First-principles data

| crystal | space group | case | method | remark | theoretical Eg [eV] | experiment |
|---|---|---|---|---|---|---|
| niobium diboride (NbB2) | P6/mmm | keeping the WB2 lattice | DFT-LDA | - | 0.00 | unstrained NbB2 (AlB2 type, P6/mmm): band gap 0 eV (a metal, no gap) |
| BeZn3S4 | R3m | - | PBE0 | - | 4.51 | - |
| CaCuSb | P63/mmc | - | HSE | - | 0.29 | - |
| La3Al2Ge2 | Immm | - | r²SCAN | - | 0.00 | - |
| MgIn2Po4(101) surface | I-42m | 11.4 Å thick layer | HISS | - | 1.32 | - |
| TbTmGeCl2 | P3m1 | - | r²SCAN+rVV10 | 4f levels left out | 0.16 | - |
| Cs3RbAuI2Cl | Pm | - | DD-r²SCANH | - | 5.32 | - |
| Mg2Pb4I11Br | Pm | - | HSE | - | 3.09 | - |
| TaNbGe | I4mm | - | HSE12s | - | 0.00 | - |
| Ga2Al3P3As2 | R3m | - | r²SCAN | - | 1.56 | - |
| YIrGa5 | P4/mmm | - | r²SCAN | - | 0.00 | - |
| Cd2HfO4 | C2/m | - | WC | - | 1.67 | - |
| Li2Tl2GeTe4 | Ibam | - | HSE | - | 0.93 | - |
| Ba2ZnO3 | Pnma | - | HSE | - | 4.02 | - |
| Rh6Al2B(111) surface | Fm-3m | 18.0 Å thick layer | optB88-vdW | - | 0.00 | - |
| La3AsPO | P21/m | - | HSE | - | 0.00 | - |
| C10H10N8 | P21/c | - | HSE | - | 2.12 | - |
| C10H12Br2CuN4O2 | P-1 | - | GW (G0W0 from r²SCAN) | - | 3.33 | - |
| Ra2AmWO6 | Fm-3m | - | HSE | - | 0.08 | - |
| Rb2TaNbS6 | Imm2 | - | WC | doubtful: the cells may differ in a second way, such as a distortion that only some of them made, so their differences needn't come from the stated change | 1.32 | - |
| 4H-tin(IV) sulfide | - | - | HSE | - | 2.15 | band gap 2.22 eV (4-layer polytype, optical absorption) |
| KAg3Se2 | C2/m | - | HSE | - | 0.75 | optical gap 1.0 eV (roughly, an indirect gap, at an unstated temperature, by UV–vis spectroscopy) |
| K2Au2NpSe4 | C2/m | - | HSE | - | 1.06 | - |
| Zn2LaSi2 | P4/mmm | keeping the Mg2LaSi2 lattice | GGA-PBEsol | - | 0.00 | - |